{"formula": "L21 NbRu2Al", "case": "cobalt dopant on an aluminum site, 1 of 8 replaced", "xc": "r2SCAN", "lattice parameter a [Å]": 6.147, "avg. dopant–NN distance (8 neighbors) [Å]": 2.682, "lattice volume change on a per-atom basis [%]": -0.342}
{"formula": "Fe2Te3O12", "sg": "P21/c", "xc": "HISS", "remark": "not the ground state", "calculated bandgap [eV]": 4.68}
{"formula": "Ca5MnBr12", "sg": "C2/m, #12", "xc": "r2SCAN + SOC", "MAE per unit volume [MJ/m³]": 0.0030, "magnetocrystalline energy [meV per magnetic atom]": 0.011, "spin magnetization [T]": 0.10}
{"formula": "Sc3IrZn2", "sg": "Cmmm, #65", "xc": "r2SCAN", "Sc 3d partial density of states at the Fermi level per eV per Sc atom": 0.73, "Ir 5d partial density of states at the Fermi level per eV per Ir atom": 0.42, "Zn 3d partial density of states at the Fermi level per eV per Zn atom": 0.015}
{"formula": "Rb3Ti2Cl9", "sg": "Cmc21", "xc": "r2SCAN+U+rVV10", "density [g/cm^3]": 2.96}
{"formula": "Rb2PaCl6", "sg": "P-3m1", "xc": "r2SCAN+rVV10 shifted to the HSE06 gap", "n(0)": 1.68, "electronic contribution to the dielectric constant": 2.82, "index of refraction n for 589 nm light": 1.70, "birefringence Δn at long wavelengths": 0.020, "birefringence at a wavelength of 589 nm": 0.022, "Abbe number": 48}
{"formula": "Li2AlH5", "sg": "P4/mmm", "xc": "SevenNet-0 (machine-learned potential)", "E_f [eV/atom]": -0.13}
{"formula": "MgCdZn2O4", "sg": "Pmn2_1, #31", "xc": "HSE06", "E_f [eV/atom]": -1.70}
{"formula": "Sc3NiAu2Zn3", "sg": "P-62m, #189", "xc": "r2SCAN", "average volume per atom [A^3/atom]": 17.2}
{"formula": "NiPd6In5", "sg": "Immm", "xc": "r2SCAN", "Ni 3d electron count per atom (filled states)": 8.8, "barycentre of the filled part of the Ni 3d band referenced to the Fermi energy [eV]": -1.39, "Pd 4d electron count per atom (filled states)": 9.4, "barycentre of the filled part of the Pd 4d band referenced to the Fermi energy [eV]": -3.29, "In 5s electron count per atom (filled states)": 1.0, "barycentre of the filled part of the In 5s band referenced to the Fermi energy [eV]": -6.74}
{"formula": "ScAs (scandium arsenide)", "sg": "P6_3/mmc, #194", "case": "(10-12) slab", "xc": "r2SCAN", "surface energy σ [J/m²]": 1.23}
{"formula": "Mg2CdS3", "sg": "Fdd2, #43", "xc": "r2SCAN", "ΔE_hull [meV/atom]": 21, "cohesive energy per atom [eV/atom]": 3.59, "density [g/cm^3]": 3.03}
{"formula": "In3GaP3As", "sg": "Amm2, #38", "case": "(001) plane strained biaxially by +2%", "xc": "DD-r2SCANH", "calculated smallest direct gap [eV]": 1.105}
{"formula": "Al-Mg-Si-Sc-O glass (cation ratio Al:Mg:Si:Sc = 32:29:23:16)", "xc": "r2SCAN", "remark": "a learned potential made the glass", "ΔE_form [eV/atom]": -3.112}
{"formula": "Hf(SeO4)2", "sg": "Pnma", "xc": "r2SCAN", "density [g/cm^3]": 5.40, "energy relative to competing phases [meV/atom]": 41, "cohesive energy per atom [eV/atom]": 4.55}
{"formula": "Li8NiMn3O12", "sg": "P2, #3", "xc": "r2SCAN+rVV10", "K_0 [GPa]": 132}
{"formula": "film of PtAl(100) on Mo2C(111)", "xc": "r2SCAN+rVV10", "ideal work of separation (W_sep) [J/m²]": 3.38, "shortest film–substrate distance [Å]": 2.17, "contact potential difference (CPD) [eV]": 0.448}
{"formula": "Hf4Rh5Pt", "sg": "C2/m", "xc": "r2SCAN", "stiffness coefficient c46 [GPa]": -7.9}
{"formula": "CrP", "sg": "I41md", "xc": "HSE06", "average volume per atom [A^3/atom]": 11.7, "measured": "CrP (Pnma): volume = 12.47 Å³/atom (diffraction)"}
{"formula": "HfNb2Au", "sg": "P4mm", "xc": "r2SCAN", "average Bader charge of Hf [e]": 1.15, "average Bader charge of Nb [e]": 0.16, "average Bader charge of Au [e]": -1.48}
{"formula": "film of Pd13Te3(100) on AlP(100)", "xc": "r2SCAN+rVV10", "remark": "this method failed a lab check: work of separation", "ideal work of separation (W_sep) [J/m²]": 2.73}
{"formula": "YNiRhIn", "sg": "F-43m, #216", "xc": "r2SCAN", "ħω_p [eV]": 5.05, "Fermi velocity v_F (rms) [×10⁵ m/s]": 4.40, "product of electrical resistivity ρ and carrier mean free path λ [×10⁻¹⁶ Ω m²]": 10.0, "current spin polarization [%]": 35}
{"formula": "SrLaCoO4", "sg": "I4mm", "xc": "r2SCAN+U", "c_v at 298 K [J g⁻¹ K⁻¹]": 0.406}
{"formula": "Cr5Fe", "sg": "Cmmm, #65", "xc": "r2SCAN", "magnetization M [Bohr magnetons per atom]": 0.34}